At the DFT (r2SCAN) level, KNaIn2As2 (space group Cm, no. 8) (superlattice, 1/1 stacking) shows a heat of formation of -0.52 eV atom⁻¹. According to hybrid DFT (HSE06), SrLi2O2 (space group I41/amd) (remark: doubtful) has a directionally averaged hole effective mass (harmonic mean) of 1.638 m_e. According to DFT (r2SCAN), L21 Pd2TiIn has an atomic volume of 16.4 Å³ per atom. According to DFT (r2SCAN), Ca2Pt4Ge3Si (space group P-4m2) has an optical reflectivity R at 450 nm of 44 %, an optical reflectivity R at 550 nm of 60 %, an optical reflectivity R at 633 nm of 67 % and an optical reflectivity R at 650 nm of 67 %. According to hybrid DFT (HSE06), a neutral Cu vacancy defect (site 3 of 3) in TiCu3O4 (space group P2/m, no. 10) (32 atoms/cell) (remark: doubtful: the run may have ended in a false, metastable or unconverged electronic or spin state) has a theoretical largest eigenvalue gap in the neighborhood of the Fermi level of 0.639 eV and a theoretical highest occupied to lowest unoccupied eigenvalue gap of 0.000 eV. In experiments on undoped TiCu3O4 (phase not stated), the optical gap is 2.15 eV ((Ahν)^1/2 plot, UV-Vis DRS Tauc plot). According to hybrid DFT (HSE06), TiRu7O16 (space group Immm, no. 71) has a theoretical VBM–CBM gap of 0.76 eV. According to a hybrid's calculation of manganese's light (HSE06 ΔSCF on r2SCAN+U's structure, scaled to measurement), Mg2Sn3O8 (space group P4332) (ion: Mn2+) has a photon energy of Mn(II) emission of 2.4 eV. At the r2SCAN+rVV10 level, the Sr2Au9Zn3 (021) surface (space group C222, no. 21) shows a WF of 3.87 eV. According to r2SCAN+rVV10, amorphous Si54N46 at 2.725 g/cm³ (remark: a learned potential made the glass) has an amorphous limit of thermal conductivity (Cahill–Pohl) at 300 K of 1.4 W/m·K, a high-temperature limit of the Cahill-Pohl minimum thermal conductivity of 2.0 W/m·K, a longitudinal sound velocity of 9.18 km s⁻¹ and a v_T of 5.39 km s⁻¹. At the DFT (r2SCAN) level, Rh3Zn (space group Imm2, no. 44) (under biaxial strain of -1.5% in the (100) plane) (remark: doubtful) shows an elastic strain energy of 9.016 meV per atom. According to r2SCAN+rVV10, P63/mmc Co(10-10) on Pnma PtSi(101) has a work of separation of 3.86 J/m^2, a shortest film–substrate distance of 2.20 Å and a contact potential V_c of -0.30 eV. According to r2SCAN+rVV10, Si0.78Al0.22O1.351N0.359 glass (remark: a learned potential made the glass) has an amorphous limit of thermal conductivity (Cahill–Pohl) at 300 K of 1.3 W/m·K, a high-temperature limit of the Cahill-Pohl minimum thermal conductivity of 1.6 W/m·K, a longitudinal sound velocity of 7.26 km s⁻¹ and a v_T of 4.22 km s⁻¹.